Simulation summary

Calculations on FeCu2In4 (I4/mmm, tetragonal) with DFT-PBEsol (remark: not the ground state) yield a volume of 17.7 Å³/atom.
With DFT-r2SCAN, we obtain for CaZnSnO4 (Imma, orthorhombic) a volume of 13.2 Å³/atom.
With DFT-r2SCAN, we obtain for Sr3Mg2Al9 (Immm) a volume of 22.9 Å³/atom.
With r²SCAN+rVV10, we obtain for RbMnP2S7 (C2, monoclinic) a volume of 23.9 Å³/atom.
Calculations on SrRuF6 (P-1, triclinic) with DFT-r2SCAN yield a volume of 12.8 Å³/atom.
In the lab, Fe12As5 (R3) shows a volume of 12.74 Å³/atom (diffraction). Calculations on Fe12As5 (R32, rhombohedral) with DFT-r2SCAN yield a volume of 13.0 Å³/atom.
With DFT-r2SCAN, we obtain for Pt3InSb2 (Cmcm, orthorhombic) a volume of 20.5 Å³/atom.
Calculations on L12 Ni3Ge (Pm-3m, cubic) with DFT-r2SCAN yield a volume of 11.0 Å³/atom.
Calculations on Fe2Ni9Ge (P4/mmm) with DFT-PBEsol yield a volume of 10.7 Å³/atom.
As measured, BaAl(BO3)F2 (P63/m) has a volume of 12.12 Å³/atom (diffraction). Calculations on BABF (P-62c, hexagonal) with DFT-r2SCAN yield a volume of 12.1 Å³/atom.
With DFT-r2SCAN, we obtain for ordered Pd2In0.5Ga0.5Al2 (C2/m, monoclinic) a volume of 16.7 Å³/atom.
Calculations on Zr6CO2 (P-31m) with DFT-r2SCAN yield a volume of 16.2 Å³/atom.